Task: estimate the r2SCAN meta-GGA result for Co3Ge [P6_3/mmc].
Answer: volume 11.3 Å³/atom

Q: What does MACE-MPA-0 (machine-learned potential) give for Ca2LuSbO6 [C2/m]?
A: The volume is 13.2 Å³/atom.

Q: What does r2SCAN meta-GGA give for TaV2N3 [P6_3mc]?
A: The volume is 11.4 Å³/atom.

Task: estimate the r2SCAN meta-GGA result for Y5Ru4In [P4/mmm].
Answer: volume 21.0 Å³/atom

Q: What does r2SCAN meta-GGA give for Ho2CuB4O10 [P21/c]?
A: The volume is 9.0 Å³/atom.
In the lab, it shows a volume of 9.08 Å³/atom (diffraction).

Task: estimate the r2SCAN meta-GGA result for HfMnCo4 [F-43m].
Answer: volume 12.8 Å³/atom

Q: What does r2SCAN+rVV10 give for Sb3Te2Se2 [C2/m]?
A: The volume is 30.5 Å³/atom.

Task: estimate the r2SCAN+U+rVV10 result for Ga2TiO4Se [C2].
Answer: volume 13.3 Å³/atom

Q: What does r2SCAN+rVV10 give for Na3AlSe3 [P21/c]?
A: The volume is 24.7 Å³/atom.
Measurements on it find a volume of 25.46 Å³/atom (diffraction).

Q: What does optB88-vdW give for TiPtGe2 [Pmc21] (+3% uniaxial strain along [010]) (remark: doubtful: it relaxed to a cell whose proportions differ from the given one's by over 8%)?
A: The volume is 17.3 Å³/atom.

Q: What does vdW-DF give for BaCaSi4 [P6/mmm] (1 + 1 superlattice)?
A: The volume is 24.3 Å³/atom.

Task: estimate the r2SCAN meta-GGA result for IrAl3 [P6_3/mmc].
Answer: volume 15.3 Å³/atom